{"compound": "Rh2Pt8Zn", "space_group": "C2/m", "method": "DFT-r2SCAN", "shear elastic modulus [GPa]": 84.9, "Young's modulus (Y) [GPa]": 229, "lateral contraction ratio ν": 0.35, "density [g/cm^3]": 18.6, "bulk modulus of elasticity [GPa]": 249, "elastic anisotropy (universal index)": 0.30}
{"compound": "SrZnNi(PO4)2", "space_group": "#2", "method": "r²SCAN+U", "rms vibrational amplitude of strontium along a single axis at T = 298 K [Å]": 0.090, "rms vibrational amplitude of zinc along a single axis at T = 298 K [Å]": 0.092, "rms vibrational amplitude of nickel along a single axis at T = 298 K [Å]": 0.074, "rms vibrational amplitude of phosphorus along a single axis at T = 298 K [Å]": 0.070, "rms vibrational amplitude of oxygen along a single axis at T = 298 K [Å]": 0.092}
{"compound": "BaPrTcN4", "space_group": "#11", "method": "DFT-r2SCAN", "remark": "4f levels left out", "E_hull [meV atom⁻¹]": 0.0, "density [g/cm^3]": 5.62}
{"compound": "MgYPd5P2", "space_group": "#123", "system": "neutral interstitial O atom, periodic cell with 36 atoms", "method": "TM", "DOS within ~0.4 eV of EF [states/eV per atom]": 0.297}
{"compound": "YP5O14", "space_group": "C2/c", "system": "at 600 K", "method": "DFT-r2SCAN", "median mean free path of heat-carrying phonons [nm]": 9.7, "κ-weighted median phonon speed [km s⁻¹]": 3.1, "κ-weighted median phonon relaxation time [ps]": 2.6}
{"compound": "RaCuP2O7", "space_group": "#2", "method": "DFT-HSE06", "calculated E_gap [eV]": 4.3}
{"compound": "PX-phase PTO", "method": "DFT-r2SCAN", "C16 [GPa]": -2.7}
{"compound": "Ag2HfIrO5", "space_group": "#4", "method": "DFT-r2SCAN", "cell volume per atom [Å3/atom]": 13}
{"compound": "Rb3Sc2US6", "space_group": "#12", "method": "r²SCAN+rVV10", "minimum Sc–S interatomic distance [Å]": 2.64, "minimum U–S interatomic distance [Å]": 2.79, "minimum Rb–S interatomic distance [Å]": 3.20}
{"compound": "HfTiMoSi6", "space_group": "P2", "system": "neutral Hf-on-Mo antisite, 36-atom cell", "method": "DFT-r2SCAN", "average outward movement of the atoms coordinating the defect site [Å]": 0.048, "maximum displacement of a host atom from its unrelaxed position [Å]": 0.074}
{"compound": "Yb2NiOs3", "space_group": "#166", "method": "DFT-r2SCAN", "heat of formation [eV/atom]": -0.2}
{"compound": "niobium triselenide (NbSe3)", "space_group": "#63", "method": "r²SCAN+rVV10", "unscreened plasma energy of the conduction electrons [eV]": 4.61, "lowest unscreened intraband plasma energy over electric-field directions [eV]": 1.79, "lowest volume plasmon energy Ep [eV]": 19.98, "solar absorptance αs (opaque) [%]": 57, "width of the hyperbolic region [eV]": 0.57, "experimental value": "NbSe3 (P21/m): plasma energy = 1.15 eV (along chain direction)"}
{"compound": "C8H10Li4O13", "space_group": "#20", "method": "r²SCAN+rVV10 shifted to the HSE06 gap", "a-axis refractive index at 589 nm": 1.59, "refractive index along the b axis at 589 nm": 1.62, "refractive index at 589 nm for light polarized along c": 1.52}
{"compound": "tetragonal stannous oxide", "system": "Y on the Sn site adjacent to N on the O site", "method": "DFT-HSE06", "remark": "N_O–Y_Sn(0) has rearranged away from the named sites", "pairing energy for Fermi level at the valence band maximum (positive means attraction) [eV]": 0.12, "pairing energy for Fermi level in the middle of the gap (positive means attraction) [eV]": 0.12, "pairing energy for Fermi level at the conduction band minimum (positive means attraction) [eV]": 0.12, "pairing energy for neutral pair from neutral constituents (positive means attraction) [eV]": 0.74}
{"compound": "WMo2O6", "space_group": "#136", "method": "r²SCAN+U", "vib. free energy (50 K) [meV atom⁻¹]": 70, "vib. free energy (100 K) [meV atom⁻¹]": 69, "vib. free energy (200 K) [meV atom⁻¹]": 61, "vib. free energy (298 K) [meV atom⁻¹]": 46, "vib. free energy (600 K) [meV atom⁻¹]": -34, "vib. free energy (1000 K) [meV atom⁻¹]": -196}
{"compound": "Zn(NO3)2·2H2O", "space_group": "#14", "method": "DFT-HSE06", "calculated bandgap in the monolayer limit [eV]": 5.45}
{"compound": "Cu2Ga2Te3Se", "space_group": "#5", "system": "holes", "method": "r²SCAN + spin-orbit coupling", "remark": "The undoped crystal's own electrons and holes change the coefficient by 10 μV/K or more up to 10¹⁹ per cm³ at 900 K, and the second set's often at heavier doping and lower temperature too. Those values hang on the gap, and on giving electrons and holes the same relaxation time. r2SCAN usually makes a gap too narrow. HSE06 gives these bands a gap of 1.19 eV", "maximum PF/τ at 300 K [×10¹⁰ W/(m K² s)]": 6.0, "maximum PF/τ at 600 K [×10¹⁰ W/(m K² s)]": 23, "maximum PF/τ at 900 K [×10¹⁰ W/(m K² s)]": 45}
{"compound": "Na2SrThTe4", "space_group": "P2/m", "method": "r²SCAN+rVV10", "E_hull [meV atom⁻¹]": 21, "atomisation energy per atom [eV/atom]": 4.08, "density [g/cm^3]": 5.35, "energy of formation including the spin-orbit interaction [eV/atom]": -1.500}
{"compound": "MgZnS2", "space_group": "#115", "system": "ε_biax = +1% in the (001) plane", "method": "DFT-PBEsol", "cell volume per atom [Å3/atom]": 21}
{"compound": "BaAu2GeSe4", "space_group": "I222", "system": "(001) surface", "method": "r²SCAN+rVV10", "surface energy γ [J m⁻²]": 0.3}
{"compound": "Sc4PdAgZn2", "space_group": "#166", "method": "DFT-r2SCAN", "bulk modulus K [GPa]": 92}
{"compound": "La3YO6", "space_group": "#148", "system": "O-site vacancy, 18f lattice site located at 0.03, 0.21, 0.41", "method": "r²SCAN with HSE06 band edges", "remark": "further charges may be stable", "ZPL energy for hole capture by the +1 charge state [eV]": 2.94, "lattice relaxation energy for hole capture by the +1 charge state [eV]": 0.73, "mean phonon energy ħω for hole capture at q = +1 [meV]": 49, "Huang–Rhys factor (lower bound) for hole capture in the +1 charge state": 15.0, "classical barrier for nonradiative hole capture in charge state +1 [eV]": 1.69, "luminescence peak if a centre of charge +1 captures a hole radiatively [eV]": 2.22}
{"compound": "Hf2MnPt9", "space_group": "#123", "method": "DFT-PBEsol", "cell volume per atom [Å3/atom]": 15}
{"compound": "KNpVCl6", "space_group": "#163", "method": "r²SCAN+U", "E_hull [meV atom⁻¹]": 49, "density [g/cm^3]": 3.26}
{"compound": "manganese(II) sulfate (MnSO4)", "space_group": "#62", "method": "r²SCAN+U", "C44 [GPa]": 34.4, "C55 [GPa]": 36.5, "C66 [GPa]": 42.2}
{"compound": "Ni3Ti2Te3O16", "space_group": "#8", "method": "r²SCAN+U shifted to the HSE06 gap", "refractive index at 589 nm at 14° to the c axis": 2.04, "refractive index along the b axis at 589 nm": 2.06, "n(589 nm) at 15° from the a axis": 2.15}
{"compound": "film of cubic SiC2N4(110) on orthorhombic Ca3GeO(001)", "method": "r²SCAN+rVV10", "work of separation W_sep [J m⁻²]": 1.05, "shortest film–substrate distance [Å]": 2.48, "interface dipole potential [eV]": 2.12}
{"compound": "YNbO4", "space_group": "P2/c", "system": "at 5 GPa", "method": "DFT-HSE06", "calculated smallest valence-to-conduction band gap at the same k-point [eV]": 5.356, "experimental value": "YNbO4 (monoclinic fergusonite, C2/c) at ambient pressure: band gap = 4.55 eV (powder, UV-vis diffuse reflectance)"}
{"compound": "ScZrN", "space_group": "#187", "method": "DFT-r2SCAN", "√⟨v_F²⟩ [10⁵ m/s]": 3.10, "intraband plasma frequency for a-axis polarisation [eV]": 2.48, "plasma frequency ωp along b [eV]": 2.48, "plasma frequency for light polarized along c [eV]": 1.36}
{"compound": "Ba7SrTi8O24", "space_group": "#107", "system": "holes", "method": "HSE06 + spin-orbit coupling", "S at carrier concentration 1e+18 cm⁻³ and T = 600 K [uV/K]": 708, "S at carrier concentration 1e+19 cm⁻³ and T = 600 K [uV/K]": 509, "S at carrier concentration 1e+20 cm⁻³ and T = 600 K [uV/K]": 312, "S at carrier concentration 1e+21 cm⁻³ and T = 600 K [uV/K]": 122}
{"compound": "PtSnS4", "space_group": "#10", "system": "electrons", "method": "r²SCAN + spin-orbit coupling", "remark": "The undoped crystal's own electrons and holes change the coefficient by 10 μV/K or more up to 10¹⁸ per cm³ at 900 K, and the second set's often at heavier doping and lower temperature too. Those values hang on the gap, and on giving electrons and holes the same relaxation time. r2SCAN usually makes a gap too narrow. HSE06 gives these bands a gap of 1.82 eV", "maximum PF/τ at 300 K [×10¹⁰ W/(m K² s)]": 20, "maximum PF/τ at 600 K [×10¹⁰ W/(m K² s)]": 51, "maximum PF/τ at 900 K [×10¹⁰ W/(m K² s)]": 74}
{"compound": "TaNi5Al4", "space_group": "#123", "method": "HSEsol", "min. optical phonon freq. at Γ (imag. as negative) [cm⁻¹]": 80.30}